* SrO2 [I4/mmm], at 12 GPa: r2SCAN meta-GGA mean atomic volume 12.6 Å³/atom [experiment: SrO2 (I4/mmm) at ambient pressure: volume = 13.76 Å³/atom (diffraction)]